HgBeTe2 (mercury beryllium telluride) (space group I-42d, tetragonal) by hybrid DFT (HSE06) → computed least direct gap 1.91 eV, computed band gap with spin-orbit coupling 1.59 eV
LaVO4 (lanthanum vanadium oxide) (space group P4/nbm, tetragonal) by hybrid DFT (HSE06) → computed least direct gap 4.09 eV, computed band gap with spin-orbit coupling 4.04 eV [observed: LaVO4 (monoclinic monazite, P21/c): band gap = 3.4 eV (powder, 300 K, diffuse reflectance)]
Sr4Ge3O10 (space group I4/mmm, tetragonal), (001)-oriented surface by DFT (r2SCAN) → surface ionization energy 3.68 eV
Si(100) [Fd-3m] covered by NaCl(100) [Fm-3m], coincidence cell 2 by r2SCAN+rVV10 → shortest distance across 2.28 Å, interface dipole -1.33 eV
C13H12F3N5 (space group P-1, triclinic) by r2SCAN+rVV10 → energy above hull 320 meV/atom, cohesive energy 4.90 eV/atom, density 1.56 g/cm³
ScRbSSe (space group R3m, rhombohedral) by hybrid DFT (HSE06) → computed smallest direct gap 3.328 eV, shear modulus (Hill average) 29.29 GPa, Young's modulus (Hill average) 72.71 GPa, elastic constant C11 89.27 GPa, elastic constant C12 25.84 GPa, elastic constant C13 25.05 GPa
La3BiO6 (lanthanum bismuth oxide) (space group Ia-3, cubic) by DFT (r2SCAN) → bulk modulus 118 GPa
Tl6MnI8 (space group P-31m) by r2SCAN+U+rVV10 → energy above hull 52 meV/atom, density 6.42 g/cm³, formation energy with spin-orbit coupling -0.632 eV/atom
KNa2Cl3 (potassium sodium chloride) (space group P-3m1, trigonal) by DFT (r2SCAN) → formation energy -2.13 eV/atom
Nb3MoRu intermetallic (space group Cmcm, orthorhombic) by DFT (r2SCAN) → quadrupole coupling size (Ru) 16.9 MHz, highest NQR line (Ru) 4.58 MHz
jeppeite (Ti6K2O13) (space group C2/m, monoclinic) by vdW-DF3-opt2 → formation energy -3.14 eV/atom
C14H14Sn (space group P-1, triclinic) by r2SCAN+rVV10 → field gradient Vzz (Sn) 7.90 ×10²¹ V/m², field gradient's asymmetry (Sn) 0.51